Simulation summary

YBiMoO6 (space group #29) by DFT-HSE06 → calculated energy gap 3.63 eV
YB12 (space group #225) by DFT (LDA) → calculated energy gap 0.00 eV; vs experiment: band gap = 0 eV (a metal, no gap)
NiCuAl (space group #156) by DFT-PBEsol → average volume per atom 12.0 Å^3/atom
Er2AlSi2 (space group #71) by DFT-PBE (remark: 4f levels left out) → calculated energy gap 0.00 eV
NaLi2FeF6 (space group #146) by r²SCAN+U (remark: the magnetic order is undecided) → magnetic moment 0.50 Bohr magnetons per atom
PtGa2Te4 (space group #87) by r²SCAN+rVV10 → static dielectric constant ε_0 14.1
KNaTe (001) (space group #62), 4.6 Å slab by DFT (LDA) → surface electron affinity 1.56 eV
K4MgFeSe4 (space group #23) by DFT-r2SCAN → magnetic moment 0.00 Bohr magnetons per atom
cubic ZrC, +2.25% (001) biaxial strain by DFT-PBEsol → average volume per atom 13.2 Å^3/atom; vs experiment: unstrained ZrC (Fm-3m): volume = 12.98 Å³/atom (298 K, diffraction)
MgRhSeCl3 (space group #11) by r²SCAN+rVV10 (remark: or more) → effective electron mass m_n* in the direction of largest mass 50 m0
HgPd2Se3 (space group #164) by DFT-r2SCAN → shear modulus 21 GPa, modulus of elasticity 56 GPa
half-Heusler YPdBi (space group F-43m) by DFT-r2SCAN → magnetic moment 0.00 Bohr magnetons per atom
AgCuAl2 (space group #99), +3% [100] uniaxial strain, lateral dimensions fixed by EAM (force field) → strain energy 6.388 meV per atom, axial stress under uniaxial loading (tensile positive) 4.017 GPa
U3P3S (space group #9) by DFT-r2SCAN → average volume per atom 20.8 Å^3/atom
BaCrI4 (space group #140) by DFT-PBE → density ρ 4.54 g/cm3, cohesive energy of the solid 2.87 eV/atom
chalcopyrite GaInAs2 by DFT-r2SCAN → bulk modulus B 66 GPa